First-principles data

Cd<sub>2</sub>BiNa<sub>3</sub>O<sub>6</sub> in #12 / r²SCAN / mean atomic volume 13.0 Å³ per atom
Ba<sub>5</sub>OS<sub>4</sub> in #79 / HSE / mean atomic volume 30.8 Å³ per atom
AlCoSi in #11 / mBEEF / mean atomic volume 13.1 Å³ per atom
Zr<sub>0.486</sub>Po<sub>0.514</sub>O<sub>2</sub> in #225, configurationally random alloy / r²SCAN (remark: The cell didn't keep the structure that is given, since its atoms moved up to 0.9 Å from their sites, so its values are those of a distorted form) / mean atomic volume 12.9 Å³ per atom
Ba3Lu2O6 in I4/mmm / r²SCAN / mean atomic volume 18.1 Å³ per atom
gamma AlTi / optB86b-vdW / mean atomic volume 16.0 Å³ per atom
La<sub>4</sub>C<sub>2</sub>Cl<sub>5</sub> in #71 / r²SCAN+rVV10 / mean atomic volume 24.5 Å³ per atom
Pr2AuP3 in Pnma, #62 / r²SCAN / mean atomic volume 22.4 Å³ per atom [observed: volume = 21.60 Å³/atom (diffraction)]
Ca2GaSi in Amm2 / r²SCAN / mean atomic volume 25.0 Å³ per atom
Al<sub>4</sub>ZnMgO<sub>8</sub> in #38 / MACE-MPA-0+D3(BJ) (machine-learned potential) / mean atomic volume 8.7 Å³ per atom
TaNb2Ru8Co in Cm, -0.5% biaxial strain in the (001) plane / r²SCAN / mean atomic volume 14.2 Å³ per atom
AlCr<sub>2</sub>Ti<sub>4</sub>C<sub>5</sub> in #194 / r²SCAN / mean atomic volume 10.8 Å³ per atom